First-principles data

| Compound | Symmetry | System | Method | Remark | Result | experimental value |
|---|---|---|---|---|---|---|
| tetragonal TaMoN | P4/nmm | - | r2SCAN+DMFT at 600 K | - | smaller of the magnetic-ion shares of the valence and conduction band edge states in DMFT, taken as 0 when no gap exists or a wide band sets it 0.00 % | - |
| monoclinic Cs2Ag2Cu2TaVTe8 | P21 | temperature: 300, mass of: Cs, mass: 10.0 | Boltzmann equation in r2SCAN+rVV10, with Cs's mass set to 10 | - | wave-like tunneling fraction of the lattice thermal conductivity at 300 K from the Boltzmann transport equation in r2SCAN with the mass of one element altered 10.35 %; four-phonon contribution to the total scattering rate of heat-carrying phonons at 300 K with one element's mass modified (BTE, r2SCAN) 18.8 %; κ-weighted median phonon MFP at 300 K with mass substitution on one element (Boltzmann transport, r2SCAN meta-GGA) 18.1 nm; BTE-calculated LTC along the a axis at 300 K using r2SCAN with one element assigned a different mass 0.31 W/m·K; b-axis lattice thermal conductivity at 300 K (BTE, r2SCAN) with the atomic mass of one element changed 0.97 W/m·K; lattice thermal conductivity along the c axis at 300 K (BTE, r2SCAN, one element's mass modified) 0.75 W/m·K | - |
| hexagonal BaCmSi4N7 | P63mc | - | r2SCAN | - | density-of-states mass of conduction electrons 0.49 m₀; 300 K effective density of conduction-band states NC 8.6e+18 cm^-3; energy of the next same-spin conduction band above the lowest conduction band 0.30 eV; mh 2.0 m₀; m*_DOS,h 6.9 m₀; Nv at 300 K 4.6e+20 cm^-3 | - |
| monoclinic CuSi2P3 | Cc | P antisite on the Si site, 4a site at (0.48, 0.08, 0.5) | HSE06 | - | (+/0) CTL above the VBM 0.95 eV; (+/0) CTL below the CBM 0.03 eV | - |
| InBi3STe5 | Cm | - | rVV10 | - | me* 0.15 m₀ | - |
| junction between β-(In0.25Ga0.75)2O3 and β-Al0.75In0.5Ga0.75O3, strained to β-Al0.75In0.5Ga0.75O3 (001) | - | - | a dielectric-dependent hybrid+SOC | this method failed a lab check: barrier for holes | VBM of β-(In0.25Ga0.75)2O3 relative to β-Al0.75In0.5Ga0.75O3 0.023 eV | - |
| tetragonal La2RuAgN | P4/mmm | - | r2SCAN | - | distance between the nearest ruthenium and nitrogen atoms 1.92 Å; distance between the nearest lanthanum and nitrogen atoms 2.65 Å; distance between the nearest lanthanum and silver atoms 3.27 Å | - |
| 3R-MoTe2 | - | - | rVV10 | - | lowest Γ-point phonon frequency excluding acoustic modes (imaginary reported as negative) 111.9 cm⁻¹; Tr(κL)/3 at 300 K 13.76 W/m·K; lattice thermal conductivity perpendicular to the c axis at 300 K 19.45 W/m·K; average lattice thermal conductivity of the isotopically pure crystal at 300 K 14.55 W/m·K | MoTe2 (P63/mmc): thermal conductivity 2.5 W/(m K) (single crystal, along c, 300 K, TDTR), thermal conductivity 19 W/(m K) (single crystal, in the basal plane, 300 K, beam-offset TDTR) |
| BaCdAsF | P4/nmm | (201) surface | r2SCAN+rVV10 | - | E_surf 0.82 J/m2 | - |
| BaLaAu4 | P6/mmm | - | r2SCAN | - | second-order elastic constant C11 107 GPa; second-order elastic constant C12 89.9 GPa; second-order elastic constant C13 36.9 GPa; second-order elastic constant C33 64.5 GPa; second-order elastic constant C44 14.2 GPa | - |
| Pd3Co7 | C2/m | - | PET-OMat-S (machine-learned potential) | - | incompressibility 167 GPa | - |
| cubic Rb3AsS3 | P213 | (201) face | r2SCAN | perhaps lowered by a distortion | E_surf 0.25 J/m2 | - |